Computed values

When an In-on-Ni substitution (In_Ni) in wolframite NiWO4 (substitution level 1/4) is calculated with HSEsol (remark: not the ground state), the theoretical widest gap near the Fermi level is 3.191 eV, the theoretical gap between filled and empty levels is 0.000 eV, the net spin moment of the cell is 5 μB and the largest spin moment on one atom is 1.699 μB. As measured, NiWO4 (P2/c) has an optical gap of 3.0 eV (from a Tauc plot that assumes an indirect gap, at room temperature, by optical absorption, on a platelet of compacted powder).
We ran HSE on Be substituting for Bi in Bi2O2Te [I4/mmm] (1 in 10) and found that its theoretical widest gap near the Fermi level is 0.282 eV and its theoretical gap between filled and empty levels is 0.000 eV.
We ran HSE on a Cd-on-Zn substitution (Cd_Zn) (site 2 of 4) in Zn8S7Se [P-4m2] (doped with 12.5% cadmium) and found that its theoretical widest gap near the Fermi level is 2.778 eV and its theoretical gap between filled and empty levels is 2.778 eV.
We ran HSE on a Sc-on-Zr substitution (Sc_Zr) in ZrSn2O6 [P-31m] (substitution level 1/6) and found that its theoretical widest gap near the Fermi level is 4.633 eV, its theoretical gap between filled and empty levels is 0.157 eV, its net spin moment of the cell is 1 μB and its largest spin moment on one atom is 0.101 μB.
When Ga substituting for Pb in tetragonal PbTiO3 [P4mm] (16.7% Ga) is calculated with HSE (remark: doubtful), the theoretical widest gap near the Fermi level is 1.625 eV.
When a neutral Mo-on-Se antisite (site 2 of 3) in Mo2Se3Te [P3m1] (24-atom cell) is calculated with LAK, the theoretical widest gap near the Fermi level is 0.522 eV and the theoretical gap between filled and empty levels is 0.000 eV. Experiment gives Mo2Se3Te (alloy, P63/mmc) an optical gap of 1.42 eV (1 layer, photoluminescence peak).
When LiHAlPO5 [P-1] is calculated with GW (G₀W₀@r²SCAN), the theoretical widest gap near the Fermi level is 9.035 eV and the theoretical gap between filled and empty levels is 9.035 eV.
We ran DFT-LDA on a Cd-on-In substitution (Cd_In) (site 1 of 2) in In2Ga2SeTe3 [P3m1] (substitution level 1/8) and found that its theoretical widest gap near the Fermi level is 0.259 eV and its theoretical gap between filled and empty levels is 0.000 eV.
We ran HISS on terlinguaite (Hg2OCl) and found that its theoretical widest gap near the Fermi level is 3.290 eV and its theoretical gap between filled and empty levels is 3.290 eV.
We ran mBJ on HfZrO4 [I41/a] and found that its theoretical widest gap near the Fermi level is 5.423 eV and its theoretical gap between filled and empty levels is 5.423 eV.
When Rb2FeSe2O6 [R-3m] is calculated with HSE (remark: doubtful), the theoretical widest gap near the Fermi level is 3.918 eV.
We ran TASK on Ge3Si13 [P1] and found that its theoretical widest gap near the Fermi level is 0.836 eV and its theoretical gap between filled and empty levels is 0.836 eV.
We ran r²SCAN on an In-on-Zn substitution (In_Zn) in Zn4P6N12O [I-43m] (substitution level 1/8) and found that its theoretical widest gap near the Fermi level is 1.788 eV and its theoretical gap between filled and empty levels is 0.623 eV.
We ran r²SCAN on the neutral Se vacancy (V_Se) (6-fold site) in Cs2ZrSe3 [Cmcm] (24 atoms per supercell) and found that its theoretical widest gap near the Fermi level is 1.923 eV and its theoretical gap between filled and empty levels is 0.538 eV.
When V substituting for Hf in Hf2ZrTiSe8 [P2/m] (1 in 6) is calculated with PBE0 (remark: doubtful: the k-mesh, or the interpolation on it, may be too coarse), the theoretical widest gap near the Fermi level is 0.624 eV, the theoretical gap between filled and empty levels is 0.624 eV and the net spin moment of the cell is 1 μB.
We ran LMBJ on hexagonal LiO [P63/mmc] and found that its theoretical widest gap near the Fermi level is 5.343 eV and its theoretical gap between filled and empty levels is 5.343 eV. When LiO (P63/mmc) is measured, the optical gap is 3.0 eV (powder, 295 K, UV/Vis diffuse reflectance).
When a neutral In-on-P antisite (next to 1 Al, 2 Ga and 1 In) in In2GaAlP4 [Pc] (32-atom cell) is calculated with PBE0 (remark: doubtful: the moment doesn't fit the electron count, so bands are partly filled on this k-mesh), the theoretical widest gap near the Fermi level is 0.362 eV, the theoretical gap between filled and empty levels is 0.000 eV, the net spin moment of the cell is 1 μB and the largest spin moment on one atom is 0.120 μB. Measurements on undoped Al0.25Ga0.25In0.5P (alloy, F-43m) find a band gap of 2.25 eV (disordered alloy, at direct-indirect crossover composition).
We ran GGA-PBEsol on the neutral O vacancy (V_O) (site 4 of 4) in Mg5Zn3O8 [P2/m] (32 atoms per supercell) and found that its theoretical widest gap near the Fermi level is 1.494 eV and its theoretical gap between filled and empty levels is 1.494 eV.
When a Sn-on-Ge substitution (Sn_Ge) (site 4 of 5) in Ge5Si7 [Pmm2] (doped with 10% tin) is calculated with DD-RSH-CAM (remark: doubtful: differences from other cells or methods may come from unequal k-meshes, smearings or other settings), the theoretical widest gap near the Fermi level is 0.950 eV and the theoretical gap between filled and empty levels is 0.950 eV.
We ran HISS on a Ga-on-Mg substitution (Ga_Mg) in MgZnS2 [P-4m2] (substitution level 1/8) and found that its theoretical widest gap near the Fermi level is 3.070 eV, its theoretical gap between filled and empty levels is 0.631 eV, its net spin moment of the cell is 1 μB and its largest spin moment on one atom is 0.287 μB.
When a Ga-on-Al substitution (Ga_Al) in Sr2AlO3H [I4mm] (substitution level 1/9) is calculated with HSE, the theoretical widest gap near the Fermi level is 5.276 eV and the theoretical gap between filled and empty levels is 5.276 eV.
When a neutral As vacancy (next to 2 B and 2 Ga) in Ga3B2As5 [Imm2] (50-atom cell) is calculated with HISS, the theoretical widest gap near the Fermi level is 0.378 eV, the theoretical gap between filled and empty levels is 0.000 eV, the net spin moment of the cell is 1 μB and the largest spin moment on one atom is 0.233 μB.
When a Cu-on-Hg substitution (Cu_Hg) in Cd3HgS3Se [Cm] (substitution level 1/4) is calculated with HSE (remark: doubtful: a hybrid seldom loses a moment, so this one has probably kept a false state from its start), the theoretical widest gap near the Fermi level is 1.351 eV, the theoretical gap between filled and empty levels is 0.000 eV, the net spin moment of the cell is 0.000 μB and the largest spin moment on one atom is 0.000 μB.
We ran LC-ωPBE on a neutral Te antisite on the Ca site (Te_Ca) (site 2 of 2) in Ca3Sb2S4Te2 [C2/m] (33 atoms per supercell) and found that its theoretical widest gap near the Fermi level is 5.336 eV and its theoretical gap between filled and empty levels is 5.336 eV.
We ran HSE on Ca substituting for Ba (site 2 of 2) in Ba3ZrFe2O9 [P-3m1] (1 in 9) (remark: doubtful: the cells may differ in a second way, such as a distortion that only some of them made, so their differences needn't come from the stated change) and found that its theoretical widest gap near the Fermi level is 1.263 eV, its theoretical gap between filled and empty levels is 1.263 eV and its largest spin moment on one atom is 3.995 μB.
When Rb2Zn3S4 [Ibam] is calculated with HISS, the theoretical widest gap near the Fermi level is 4.332 eV and the theoretical gap between filled and empty levels is 4.332 eV.
When Sc3In2AlN6 [P2/m] is calculated with TASK, the theoretical widest gap near the Fermi level is 1.866 eV and the theoretical gap between filled and empty levels is 1.866 eV.
When YScGa2N4 [P2/m] is calculated with N12-SX, the theoretical widest gap near the Fermi level is 2.549 eV and the theoretical gap between filled and empty levels is 2.549 eV.
When a P-on-O substitution (P_O) in Na3WO4Cl [P4/nmm] (substitution level 1/16) is calculated with r²SCAN, the theoretical widest gap near the Fermi level is 1.976 eV and the theoretical gap between filled and empty levels is 0.869 eV.
We ran optB88-vdW on a Te-on-Se substitution (Te_Se) (next to 3 Pt) in HfPtS2Se2 [P3m1] (substitution level 1/8) and found that its theoretical widest gap near the Fermi level is 0.326 eV and its theoretical gap between filled and empty levels is 0.326 eV.
We ran HSE on a Bi-on-Sn substitution (Bi_Sn) in AgCuHgSnS4 [I-4] (substitution level 1/4) and found that its theoretical widest gap near the Fermi level is 0.649 eV and its theoretical gap between filled and empty levels is 0.000 eV.
When RbKAlF5 [Pmmm] is calculated with r²SCAN, the theoretical widest gap near the Fermi level is 7.284 eV and the theoretical gap between filled and empty levels is 7.284 eV.